First-principles data

With SG4, we obtain for tetragonal YGaSnSi in P4/mmm, no. 123 a volume of 20 Å³/atom.

With r2SCAN meta-GGA, we obtain for tetragonal MnFeAl2 in P4/mmm, no. 123 a volume of 13 Å³/atom.

Calculations on orthorhombic Ta5Mo3 in Pmm2, no. 25 with r2SCAN meta-GGA yield a volume of 17 Å³/atom.

With HSE06 hybrid DFT, we obtain for orthorhombic In4AlP3Sb2 in Imm2, no. 44 a volume of 28 Å³/atom.

Calculations on orthorhombic Cd2HgS2Te in Imm2, no. 44 (+1.5% equibiaxial strain in (010)) with PET-OMat-S (machine-learned potential) yield a volume of 30 Å³/atom.

With r2SCAN meta-GGA, we obtain for orthorhombic NaPbScO4 in Pmc2_1, no. 26 a volume of 13 Å³/atom.

Calculations on cubic Ag3GeO4 in P-43n, no. 218 with r2SCAN meta-GGA yield a volume of 14 Å³/atom.

Calculations on tetragonal Sr2Au3GaSn4 in P-4m2, no. 115 with r2SCAN meta-GGA yield a volume of 25 Å³/atom.

Calculations on trigonal Cs2PdNiH6 in P-3m1, no. 164 with HSE06 hybrid DFT yield a volume of 17 Å³/atom.

With r2SCAN+U+rVV10, we obtain for tetragonal Rb3Mn2Cl7 in I4/mmm, no. 139 a volume of 27 Å³/atom. Measurements on it find a volume of 28.21 Å³/atom (diffraction).

Calculations on La5NiAu2 in Pbam with r2SCAN meta-GGA yield a volume of 29 Å³/atom.

Calculations on tetragonal Mg4SSe2Te in P-4m2, no. 115 (+1.6% axial strain in the [110] direction) with DFT (PBEsol) yield a volume of 27 Å³/atom.

Calculations on alpha-Ti3C2Si (+2% equibiaxial strain in (10-10)) with HSEsol yield a volume of 12 Å³/atom. Experiment gives unstrained Ti3C2Si (P63/mmc) a volume of 12.06 Å³/atom (diffraction).

With r2SCAN+D3(BJ), we obtain for C7H9N in Fdd2 (at 1.5 GPa) a volume of 8 Å³/atom. In the lab, C7H9N (Fdd2) at ambient pressure shows a volume of 9.48 Å³/atom (120 K, diffraction).

With r2SCAN meta-GGA, we obtain for triclinic K2Zn7Po4 in P-1, no. 2 (without spin polarization) a volume of 29 Å³/atom.

Calculations on a randomly mixed alloy of CuB0.5In0.5S2 in I-42d, no. 122 with r2SCAN meta-GGA yield a volume of 17 Å³/atom.

Calculations on tetragonal Mg2SnSiAs4 in I-4, no. 82 with r2SCAN meta-GGA yield a volume of 25 Å³/atom.

With r2SCAN+U, we obtain for monoclinic Na2VSiO4(CO3) in P2_1/m, no. 11 a volume of 13 Å³/atom.

With HSE06 hybrid DFT, we obtain for MgIrCuGa in F-43m a volume of 14 Å³/atom.

Calculations on a randomly mixed alloy of Zn0.511Mg0.489Te in F-43m, no. 216 with r2SCAN+rVV10 yield a volume of 31 Å³/atom.

With rVV10, we obtain for trigonal DyGeTe3 in P-31m, no. 162 a volume of 34 Å³/atom.

Calculations on cubic TaRuSb in F-43m, no. 216 with r2SCAN meta-GGA yield a volume of 19 Å³/atom.

Calculations on tetragonal SrCaNb2O6 in P4/mmm, no. 123 (SL with (m, n) = (2, 2)) with DFT (PBEsol) yield a volume of 13 Å³/atom.

Calculations on orthorhombic SnNbF6 in Immm, no. 71 with r2SCAN+rVV10 yield a volume of 14 Å³/atom.

With r2SCAN meta-GGA, we obtain for monoclinic Y4Pd2InGe4 in C2/m, no. 12 a volume of 21 Å³/atom.

With PET-OMat-S (machine-learned potential), we obtain for tetragonal ZrRu2N in P4/nmm, no. 129 a volume of 13 Å³/atom.

Calculations on tetragonal Ta8Ru in I4/mmm, no. 139 with DFT (PBEsol) yield a volume of 17 Å³/atom.

With r2SCAN meta-GGA, we obtain for monoclinic Sc3MgN in P2_1/m, no. 11 a volume of 19 Å³/atom.

Calculations on NaLaIn2Cl6 in R3 with r2SCAN meta-GGA yield a volume of 32 Å³/atom.

Calculations on cubic Ti3VC4 in Pm-3m, no. 221 with r2SCAN meta-GGA yield a volume of 10 Å³/atom.

Calculations on alpha-nickel(II) pyrophosphate in P2_1/c, no. 14 with r2SCAN+U yield a volume of 11 Å³/atom.

Calculations on a randomly mixed alloy of ZnSi0.893Ge0.107As2 in I-42d, no. 122 with r2SCAN meta-GGA yield a volume of 22 Å³/atom.